{"formula": "Tl₄Cu₂Fe₄O₉", "sg": "P1̄, No. 2", "xc": "r²SCAN", "magnetic moment per atom [μ_B/atom]": 0.00}
{"formula": "Ti2CN", "sg": "R-3m", "xc": "linear response in PBEsol", "dimensionless e-ph coupling constant": 0.43}
{"formula": "AlB₅N₃As₃", "sg": "C2, No. 5", "xc": "GFN1-xTB (tight binding)", "electron effective mass [mₑ]": 0.42}
{"formula": "CuMn₂PN₄", "sg": "I4̄2m, No. 121", "xc": "r²SCAN", "largest atom-resolved magnetic moment [μB]": 3.46, "μ_0M [T]": 1.08, "Fermi-level spin polarization magnitude [%]": 100, "FM stabilisation energy against the most favourable competing order [meV per magnetic atom]": 21}
{"formula": "rock-salt magnesium sulphide", "sg": "Fm3̄m, No. 225", "xc": "GGA-PBE", "electron effective mass [mₑ]": 0.35}
{"formula": "strontium stannate", "sg": "Imma, No. 74", "case": "temperature: 300", "xc": "PET-OMAD, anharmonic (SCPH), at 300 K (on a structure that the potential relaxed and DFT didn't)", "SCPH atomic volume at room temperature using a machine learning interatomic potential [Å³ per atom]": 13.39, "expt.": "SrSnO3 (Pnma): volume 13.13 Å³/atom (diffraction)"}
{"formula": "Hg₉O₈Cl₂", "sg": "P1̄, No. 2", "xc": "r2SCAN+D4", "density ρ [g/cm3]": 9.64, "energy relative to competing phases [meV atom⁻¹]": 28}
{"formula": "ordered In₀.₂₅Ga₀.₇₅", "sg": "Pmc2₁, No. 26", "xc": "r²SCAN", "density ρ [g/cm3]": 6.25, "cohesive energy per atom [eV atom⁻¹]": 2.70, "density of states at the Fermi level [per eV per atom]": 0.16}
{"formula": "CaV₄O₉", "sg": "P4/n, No. 85", "xc": "r2SCAN+U", "ΔH_f [eV atom⁻¹]": -2.66}
{"formula": "Rb2CuNiF6", "sg": "C2", "xc": "r2SCAN+U", "magnetic moment per atom [μ_B/atom]": 0.00}
{"formula": "technetium tribromide", "sg": "Fddd, No. 70", "xc": "r2SCAN+rVV10", "ΔH_f [eV atom⁻¹]": -0.50}
{"formula": "tantalum diarsenide", "sg": "I4/mmm, No. 139", "xc": "GGA-PBEsol", "incompressibility [GPa]": 159}
{"formula": "K₂TaNbO₆", "sg": "R3m, No. 160", "xc": "HSE", "theoretical band-gap energy [eV]": 3.58, "expt.": "KTa0.5Nb0.5O3 (alloy): band gap 3.6 eV"}
{"formula": "ZrN", "sg": "P63/mmc", "xc": "GGA-PBEsol", "ρλ along the c-axis [10⁻¹⁶ Ω m²]": 5.980}
{"formula": "half-Heusler HfIrAs", "sg": "F-43m", "xc": "r²SCAN", "density ρ [g/cm3]": 13.05, "energy relative to competing phases [meV atom⁻¹]": -50, "cohesive energy per atom [eV atom⁻¹]": 6.45, "density of states at the Fermi level [per eV per atom]": 0.005}
{"formula": "rubidium hexafluorocobaltate(III)", "sg": "C2/m, No. 12", "xc": "r2SCAN+U", "remark": "the magnetic order is undecided", "μ_0M [T]": 0.26, "FM stabilisation energy against the most favourable competing order [meV per magnetic atom]": 0.0}
{"formula": "PrPd₄Ag₅", "sg": "P4/mmm, No. 123", "xc": "r²SCAN", "phonon-limited resistivity along the most conductive direction at room temperature [μΩ cm]": 6.75, "resistivity anisotropy ρ_max/ρ_min": 2.52, "Ziman resistivity ρ_e-ph at T = 77 K (r²SCAN) [μΩ cm]": 1.62, "phonon-limited (1/ρ)(dρ/dT) at room temperature from r2SCAN [% per K]": 0.348, "electron transport lifetime τ_tr at room temperature (Drude model, r2SCAN) [fs]": 32.4, "intraband plasma energy at the r2SCAN level [eV]": 4.23}
{"formula": "Lu₅YNiCu₃", "sg": "P4mm, No. 99", "xc": "r²SCAN", "atomic volume [Å³ per atom]": 21.2}
{"formula": "potassium hexafluorophosphate", "sg": "P6₃/m, No. 176", "xc": "HSE", "theoretical direct gap E_g^dir [eV]": 9.93}
{"formula": "alpha-Sn", "sg": "Fd-3m", "case": "-1.2% biaxial strain in the (111) plane", "xc": "GGA-PBEsol", "average DOS within approximately ±0.2 eV of the Fermi level [states/eV per atom]": 0.069, "E(ε) − E(0) [meV atom⁻¹]": 2.508, "average of the two in-plane principal stresses (tension taken as positive) [GPa]": -1.014}
{"formula": "(HF)(NOF₃)", "sg": "P2₁, No. 4", "xc": "r2SCAN+rVV10", "atomic volume [Å³ per atom]": 12.2}
{"formula": "YScTa2O8", "sg": "P2", "case": "+1.5% biaxial strain in the (001) plane", "xc": "GGA-PBEsol", "remark": "doubtful", "hole effective mass (harmonic mean over directions) [mₑ]": 2.696}
{"formula": "CsCu₂Cl₃", "sg": "Cmcm, No. 63", "xc": "GGA-PBE", "density ρ [g/cm3]": 3.55, "energy relative to competing phases [meV atom⁻¹]": -4, "cohesive energy per atom [eV atom⁻¹]": 3.00}
{"formula": "Tl₄Pb₃P₄S₁₅", "sg": "P1, No. 1", "xc": "r²SCAN", "density ρ [g/cm3]": 4.77, "energy relative to competing phases [meV atom⁻¹]": 35, "cohesive energy per atom [eV atom⁻¹]": 3.37}
{"formula": "Rb₂NiCl₅", "sg": "P4/mmm, No. 123", "xc": "r2SCAN+U+rVV10", "largest atom-resolved magnetic moment [μB]": 1.11, "μ_0M [T]": 0.00, "FM stabilisation energy against the most favourable competing order [meV per magnetic atom]": -80}
{"formula": "lead(II) sulfate", "sg": "Cmcm, No. 63", "case": "element: Pb", "xc": "r2SCAN, harmonic", "lowest Γ-point optical phonon frequency (r2SCAN, negative if imaginary) [cm-1]": 10, "max. phonon frequency at q = 0 (r2SCAN, without NAC) [cm-1]": 1105, "r2SCAN frequency of the softest cell-doubling mode (imaginary shown as negative) [cm-1]": 13, "most negative vibrational frequency with the r2SCAN meta-GGA (0 if all frequencies are real) [cm-1]": 0, "upper limit of the r2SCAN phonon spectrum [cm-1]": 1195, "first moment of the normalized r2SCAN phonon density of states [cm-1]": 437, "expt.": "PbSO4 (Pnma): highest zone-centre phonon 1157 cm⁻¹ (Raman)"}
{"formula": "Ga-doped Si (10^16.2 cm⁻³) grown at 450 °C", "xc": "VASP (PBEsol)", "common logarithm of the number of holes per cubic centimeter": 16.34, "acceptor transition level relative to the VBM [eV]": 0.0362}
{"formula": "GST-415", "sg": "I4/m, No. 87", "xc": "r2SCAN+D4", "atomic volume [Å³ per atom]": 27.1}
{"formula": "Sr–O in Al18Ga18N36", "xc": "VASP (HSE06 on PBE+U geometries)", "defect level (VBM = 0) [eV]": 0.8900, "log₁₀ of the hole capture coefficient C_p [cm³/s]": -7.25, "electron radiative capture coefficient [10⁻¹³ cm³/s]": 1.61}
{"formula": "Lu₂GeS₄", "sg": "C2/m, No. 12", "xc": "r2SCAN+rVV10", "density ρ [g/cm3]": 5.68, "energy relative to competing phases [meV atom⁻¹]": 72, "cohesive energy per atom [eV atom⁻¹]": 5.33}
{"formula": "Bi2Se2Te", "case": "sheet, two layers, parallel, Se over Se", "xc": "PBE0@PBE", "electron affinity (EA) [eV]": 4.27}
{"formula": "InAl3P4", "sg": "I-42m", "xc": "LDA", "hole effective mass (harmonic mean over directions) [mₑ]": 0.311}